First-principles data

Formula, Space group, Case, Functional, Remark, Result, measured
Fm-3m LaS(100) on I4/mmm La2O2Te(103), -, -, r2SCAN+rVV10 with HSE06 band edges, this method failed a lab check: a barrier's change between two metals on one substrate, electron injection barrier 0.646 eV; hole injection barrier 1.97 eV, -
Mo6GaGe, No. 200, -, r2SCAN, -, calculated E_gap 0.00 eV, -
NiSiS, No. 29, using the PtSiS cell parameters, PBEsol+DMFT, -, largest lasting magnetic moment of any d shell in the paramagnetic regime 0.010 μ_B; largest instantaneous d-shell magnetic moment 1.043 μ_B, -
I41/a ZrGeO4(001) on Fm-3m BaTe(100), -, -, r2SCAN+rVV10, -, work of separation (WoS) 0.779 J/m^2; shortest nearest-neighbour distance across the interface 2.80 Å; interface dipole 0.831 eV, -
CePt, No. 63, -, r2SCAN, -, reflectivity for light of wavelength 450 nm 49 %; reflectivity for light of wavelength 550 nm 45 %; reflectivity for light of wavelength 633 nm 41 %; reflectivity for light of wavelength 650 nm 41 %, -
Cs2CeCl8, No. 12, -, HSE06, -, calculated E_gap 3.19 eV, -
Sc2WRu3, No. 65, -, r2SCAN, -, cell volume per atom 15.8 Å³/atom, -
Sr3Zn2Al, No. 62, -, r2SCAN, -, energy above the ground-state hull 46 meV per atom; E_coh per atom 2.16 eV per atom; ρ 3.56 g cm⁻³, -
Ca3Cu4Al2(001) surface, No. 12, "top layer Ca, then Cu", r2SCAN, -, change in distance of the outermost Ca atoms from the slab midplane on relaxation 0.12 Å, -
Tm3Ir, No. 62, -, r2SCAN, -, density of states at the Fermi level with spin-orbit coupling 0.67 per eV per atom, -
Sc2ZrGa6, No. 191, -, r2SCAN, -, average partial charge on scandium by Bader partitioning 1.42 e; average partial charge on zirconium by Bader partitioning 1.30 e; average partial charge on gallium by Bader partitioning -0.69 e, -
YPt2Ge2, No. 139, -, PBEsol+SOC, -, density of states N(E) averaged over approximately EF ± 0.4 eV 0.555 states/eV per atom, -
PrAgSb2, P4/nmm, -, r2SCAN+rVV10, -, wavelength of the reflectance dip 490 nm; reflectance R(λ_dip) 44 %, -
TlVF4, No. 11, -, r2SCAN+U, -, "calculated smallest direct band-gap energy Eg,dir 1.75 eV; calculated fundamental gap including spin–orbit effects 1.72 eV", -
Pt2Al3, No. 164, based on the r2SCAN crystal structure, RPA, -, formation energy -1.04 eV per atom, formation enthalpy = -475 kJ/mol (quoted from the de Boer and Pretorius compilations)
SrPdH6, No. 166, -, MACE-MPA-0 (machine-learned potential), -, C44 25.41 GPa; Hill-averaged Poisson ratio 0.258; longitudinal sound velocity vl (polycrystalline) 4.246 km/s; polycrystalline shear wave velocity 2.424 km/s; Debye temperature from elastic constants 367.5 K, -
ZnVAsO6, No. 163, -, r2SCAN, -, occupation n_3d per Zn atom 9.9; VBM-referenced center of mass of the occupied Zn 3d partial DOS -4.08 eV; occupation n_3d per V atom 2.8; VBM-referenced center of mass of the occupied V 3d partial DOS -3.48 eV; occupation n_4s per As atom 0.6; VBM-referenced center of mass of the occupied As 4s partial DOS -9.16 eV, -
Na2Ni2PtO6, No. 12, -, r2SCAN+U, -, net spin moment 0.00 μ_B/atom, -
orthorhombic PtSi, Pnma, -, mBEEF, -, density of states N(E) averaged over approximately EF ± 0.2 eV 0.218 states/eV per atom, -
SrY2Si3O10, No. 2, self-trapped electron polaron, r2SCAN, -, self-trapping energy 0.49 eV; level position below the CBM 1.75 eV; energy cost of the lattice distortion 1.26 eV, -
RbTlCu2Cl4, No. 23, -, r2SCAN+rVV10, -, energy above the ground-state hull 39 meV per atom; E_coh per atom 3.26 eV per atom; ρ 4.38 g cm⁻³; DFT+SOC formation energy -1.148 eV per atom, -
MgPd2Au5, No. 55, -, r2SCAN, -, Pd 4d partial density of states at the Fermi level per eV per Pd atom 0.15; Au 5d partial density of states at the Fermi level per eV per Au atom 0.075, -
Mg6ZnSn, Amm2, -, r2SCAN, -, average Bader volume per Mg atom 10.1 Å3; average Bader volume per Zn atom 37.1 Å3; average Bader volume per Sn atom 48.8 Å3, -
PbMgHgF6, No. 163, -, r2SCAN, -, energy separation ΔE to the next valence band 0.35 eV, -